Calculated properties

compound & symmetry & case & theory & result & experiment \\
\hline
Ba2AsH & #129 & - & HSE06 & computed lowest direct bandgap 1.25 eV & - \\
Cs2NaP7 & P1 & - & r2SCAN & mass density 2.73 g/cc; E_compound − E_competing phases 37 meV/atom; crystal binding energy relative to isolated atoms 3.10 eV/atom & - \\
α-SbBr3 & - & - & r2SCAN+rVV10 & mass density 4.48 g/cc; crystal binding energy relative to isolated atoms 2.47 eV/atom & density 4.36 g/cm³ (alpha, calculated from X-ray cell); SbBr3 (phase not stated): cohesive energy 2.25 eV per atom (heats of formation) \\
FrFe2F7 & #123 & - & r2SCAN+U fit to orders & width of the magnon spectrum from mapping the energies of magnetic orders onto a spin model 52 meV; Weiss constant from a fit to ordered spin states -530 K; magnon speed from a fit to the energies of magnetic configurations 20.0 km s⁻¹; mean-field Néel temperature T_N from energy mapping 509 K & - \\
LiBe3AlO5 & #186 & - & r2SCAN & mass density 3.19 g/cc; E_compound − E_competing phases 29 meV/atom; crystal binding energy relative to isolated atoms 6.02 eV/atom & - \\
Li3Sr3Si2P2 & #160 & - & r2SCAN & mass density 2.99 g/cc; crystal binding energy relative to isolated atoms 3.38 eV/atom; density of states at the Fermi energy 0.304 per eV per atom & - \\
(NF3)(CF4) & #160 & - & rev-vdW-DF2 & mass density 1.87 g/cc; E_compound − E_competing phases 7 meV/atom & - \\
In2GeSiO6 & #149 & temperature: 300, carriers: holes, doping: 19 & r2SCAN's bands with HSE06's correction to the gap (with spin-orbit coupling) & computed band gap in the presence of spin-orbit coupling 3.88 eV & - \\
TiRuCN & #156 & - & MACE-MPA-0 (machine-learned potential) & lowest ω_opt(Γ) (< 0 if imaginary) -46.84 1/cm & - \\
1T-HfTe2 & #164 & - & r2SCAN+rVV10 & exfoliation energy 19.9 meV Å⁻²; exfoliation energy excluding the vdW contribution 4.8 meV Å⁻² & - \\
RbBH4 & P42/nmc & - & HSE06 & computed E_g 7.27 eV & - \\
rocksalt KBr & - & - & PBE & average volume per atom 37.4 A^3/atom & volume 35.94 Å³/atom (diffraction) \\
InAlO3 & R3m & - & optB86b-vdW & magnetic moment 0.00 Bohr magnetons per atom & - \\
KCo3Se3 & Immm & - & r2SCAN & mass density 4.86 g/cc; crystal binding energy relative to isolated atoms 3.72 eV/atom; density of states at the Fermi energy 0.43 per eV per atom & - \\
Rb3AuPb2Sn2 & #59 & - & r2SCAN+rVV10 & computed E_g 0.52 eV & - \\
CaY5As4 & #164 & - & r2SCAN & magnetic moment 0.00 Bohr magnetons per atom & - \\